HSE06 run on L10-ordered FeAu finished: elastic constant C13 = 107.6 GPa, elastic constant C33 = 153.3 GPa, elastic constant C44 = 9.52 GPa, largest spin moment on one atom = 3.397 μB, Poisson's ratio (Hill average) = 0.419, longitudinal speed of sound in a polycrystal = 3.196 km/s [measured: FeAu (P4/mmm): ordered moment = 2.5 μB (film, for Fe)]
r2SCAN+U+rVV10 run on Cs3VBr7 (space group P4/mbm, #127) finished: magnetic moment = 0.09 μB/atom